Crystal & Space group & System & Theory & Remark & Computed band gap [eV] & experiment \\
\hline
cubic Ir$_3$Np & Pm$\bar{3}$m & - & r2SCAN meta-GGA & - & 0.00 & - \\
monoclinic HfMgTl$_2$S$_4$ & C2/c & - & HSE06 hybrid DFT & - & 1.23 & - \\
tetragonal Ga$_2$AgLiS$_4$ & I$\bar{4}$ & - & HSE06 hybrid DFT & - & 3.21 & - \\
orthorhombic Co$_2$RhRu & Cmmm & -0.8% biaxial strain in the (001) plane & RPBE & - & 0.00 & - \\
tetragonal Pb$_2$SbI & P4/mmm & - & DFT-LDA & - & 0.00 & - \\
NaPbSi & P63/mmc & - & r2SCAN meta-GGA & - & 0.00 & - \\
BaPb3 & Pm-3m & - & r2SCAN meta-GGA & - & 0.00 & BaPb3 (R-3m): band gap 0 eV (a metal, no gap) \\
cubic Si$_3$C$_5$ & P$\bar{4}$3m & - & GW (G0W0 from PBEsol) & - & 2.17 & - \\
half-Heusler SnPtZr & - & - & r2SCAN+rVV10 & - & 1.12 & - \\
stillwellite-type strontium borophosphate & - & - & HSE06 hybrid DFT & - & 7.43 & - \\
In3GaTe2Se2 & P3m1 & +2% uniaxial strain along [1-100] & PBE+D3(BJ) & doubtful: the gap is so narrow that the bands may be crossed or inverted & 0.10 & - \\
trigonal lead fluorochloride (PbClF) & P31m & - & HSE06 hybrid DFT & - & 4.20 & PbClF (P4/nmm): optical gap 4.59 eV (single crystal, transmission edge) \\
ε-FeSi & P213 & at 4 GPa & GW (G0W0 from PBE) & doubtful & 0.17 & FeSi (B20, P213) at ambient pressure: band gap 0.06 eV (approximate value) \\
rhombohedral TiHf$_3$ & R3m & - & r2SCAN meta-GGA & - & 0.00 & - \\
xenotime yttrium orthophosphate & - & - & DFT (PBE) & - & 5.92 & optical gap 8.55 eV (powder, 7 K, exciton peak in VUV luminescence excitation spectrum) \\
trigonal AlInPSb & P3m1 & on the lattice of InAlAsSb & DFT (PBE) & - & 0.00 & - \\